Computed values

Compound  Symmetry  System  Theory  Remark  Result  measured
Ag$_{3}$SbS$_{4}$  I-42m  -  HSE06 + spin-orbit coupling  -  intrinsic thermopower at 600 K -629 uV/K; intrinsic thermopower at 900 K -399 uV/K  -
tetragonal LaNbO$_{4}$  -  uniaxial strain ∥ [001]: -3%  DFT (r2SCAN)  -  volume per atom 13.9 Å3/atom  unstrained LaNbO4 (C2/c): volume 13.85 Å³/atom (diffraction)
Y$_{2}$Pt$_{5}$Cu$_{2}$Ga  P4/mbm  -  DFT (r2SCAN)  -  principal EFG component V$_{zz}$ at the Ga site -0.41 ×10²¹ V/m²; quadrupole asymmetry parameter for gallium 0.00; modulus of the gallium nuclear quadrupole coupling e²Qq/h 1.69 MHz; highest Ga NQR frequency 0.847 MHz  -
RuNbO$_{4}$  I4$_{1}$md  -  DFT (r2SCAN)  -  K$_{0}$ 249 GPa  -
K$_{3}$CeU$_{2}$O$_{9}$  P3m1  -  r2SCAN+U  -  formation energy relative to the convex hull 31 meV per atom; crystallographic density D$_{x}$ 6.02 g/cm^3  -
K$_{3}$Bi$_{2}$V$_{3}$O$_{12}$  C2/c  -  DFT (r2SCAN)  -  electron DOS effective mass 6.1 m₀; 300 K effective density of conduction-band states N$_{C}$ 3.8e+20 per cm³; CB1–CB2 separation 0.00 eV; hole effective mass 3.6 m₀; effective hole mass for density of states calculations 5.5 m₀; effective valence band density of states (300 K) 3.3e+20 per cm³  -
La$_{2}$NiAl$_{7}$  I4$_{1}$md  -  DFT (r2SCAN)  -  400–700 nm absorption cross section per volume of a sphere in water in the small-particle limit 12 μm²/μm³; 700–1350 nm absorption cross section per volume of a sphere in water in the small-particle limit 4.2 μm²/μm³  -
C$_{20}$H$_{20}$Cu$_{5}$N$_{6}$O$_{14}$  P-1  -  r2SCAN+rVV10  -  hydrostatic pressure coefficient of the energy gap -43.7 meV/GPa; calculated band gap volume deformation potential 0.83 eV; calculated slope of the minimum direct gap vs. ln(V/V$_{0}$) 0.96 eV; d ln M/d ln V 0.03; bulk modulus −V(∂P/∂V) 19.1 GPa  -
LiAl$_{3}$As$_{2}$Se$_{2}$  P-4m2  -  v2-sregTM  -  harmonic average of the effective mass of holes over crystal directions 0.477 m₀  -
Y$_{2}$CuZn  P4/mmm  -  DFT (r2SCAN)  -  volume per atom 21.7 Å3/atom  -
NiSnCl$_{6}$  P-31c  -  r2SCAN+U+rVV10 shifted to the HSE06 gap  -  photon energy at which the direct absorption coefficient reaches 1 μm⁻¹ 4.38 eV; calculated energy difference ΔE (absorption onset minus band gap) 0.20 eV; photon energy at which the direct absorption coefficient reaches 10 μm⁻¹ 4.62 eV; direct optical absorption coefficient α at λ = 589 nm 0.00 per μm; photovoltaic efficiency limit of a 0.5 μm film from direct optical transitions 0.0 %  -
Hf4TiS5Se5  P3m1  -  r2SCAN+D3(BJ)  doubtful: the gap is so narrow that the bands may be inverted  harmonic average of the effective mass of holes over crystal directions 0.277 m₀  -
Nb$_{6}$PtGe  Pm-3  -  DFT (r2SCAN)  -  bare Drude plasma energy 3.11 eV; lowest bulk plasmon energy 20.76 eV; −ε′/ε″ (633 nm) 0.23; solar absorptance of an opaque sample 34 %; visible light transmission (VLT) through a 10 nm film 14 %; average interband dielectric loss factor ε″ over the 800–2500 nm band 61  -
ZnFe$_{2}$O$_{4}$  P3m1  -  r2SCAN+U  -  CBM effective mass 3.00 m₀  -
YCoB  P4/nmm  -  r2SCAN+rVV10  -  400–700 nm absorption cross section per volume of a sphere in water in the small-particle limit 23 μm²/μm³; 700–1350 nm absorption cross section per volume of a sphere in water in the small-particle limit 6.3 μm²/μm³  -
Sm$_{5}$Ru$_{2}$O$_{12}$  C2/m  -  r2SCAN shifted to the HSE06 gap  -  long-wavelength refractive index 2.29; optical permittivity ε$_{opt}$ 5.25; refractive index at 589 nm 2.81; long-wavelength Δn 0.341; birefringence (λ = 589 nm) 1.381; photon energy at which the direct absorption coefficient reaches 1 μm⁻¹ 2.20 eV  -
α-Sn  Fd-3m  -  DFT (r2SCAN)  -  volume per atom 35.4 Å3/atom  volume 34.19 Å³/atom (diffraction)
TiZrTa$_{2}$Si$_{2}$  I4mm  -  PET-OMAD-S (machine-learned potential)  -  min. optical phonon freq. at Γ (imag. as negative) 133.8 cm⁻¹  -
AgBi$_{2}$Se$_{4}$  C2/m  -  r2SCAN+rVV10  -  bare Drude plasma energy 2.67 eV; lowest bare plasma energy over all polarisations 1.91 eV; lowest bulk plasmon energy 15.69 eV; solar absorptance of an opaque sample 61 %; visible light transmission (VLT) through a 10 nm film 38 %; hyperbolic bandwidth 0.00 eV  -
Ca2Pd3AuGa4  P-4m2  -  DFT (r2SCAN)  -  plasma energy 5.20 eV; Fermi-surface rms average of v$_{F}$ 6.40 ×10⁵ m/s; product of resistivity and mean free path 12.3 ×10⁻¹⁶ Ω m²; ħω_p,min 4.21 eV; plasma frequency along the direction where it is highest 5.63 eV; figure of merit ρλ along the optimal transport axis 10.3 ×10⁻¹⁶ Ω m²  -
Co2Ga  Cmcm  double counting: fixed, bands: pbesol, kelvin: 600  PBEsol+DMFT at 600 K with a fixed double counting, paramagnetic  -  paramagnetic DMFT band gap 0.0 eV; m*/m$_{DFT}$ from DMFT 2.54; γ$_{DMFT}$ per f.u. 55.5 mJ/(mol K²); largest long-lived local moment along one axis in paramagnetic DMFT 0.99 μB; maximum DMFT instantaneous local moment √⟨m_z²⟩ 1.63 μB  -
Cs$_{2}$AuAs  Cmcm  under biaxial strain of +1.5% in the (001) plane  DFT (r2SCAN)  -  min. optical phonon freq. at Γ (imag. as negative) 32.44 cm⁻¹  -
BaPdCuIn  R3m  -  DFT (r2SCAN)  -  principal EFG component V$_{zz}$ at the Ba site -12.1 ×10²¹ V/m²; quadrupole asymmetry parameter for barium 0.00; modulus of the barium nuclear quadrupole coupling e²Qq/h 69.3 MHz; highest Ba NQR frequency 34.6 MHz; principal EFG component V$_{zz}$ at the Pd site 11.1 ×10²¹ V/m²; quadrupole asymmetry parameter for palladium 0.00  -
amorphous SnO2  -  electrons trapped by the film itself, mean over sites  DFT (r2SCAN)  the same calculation in HSE06 failed its lab check; a learned potential made the glass; only 1 of 6 sites gave a value  trap level E$_{t}$ − E$_{v}$ (0/2−) 2.54 eV  -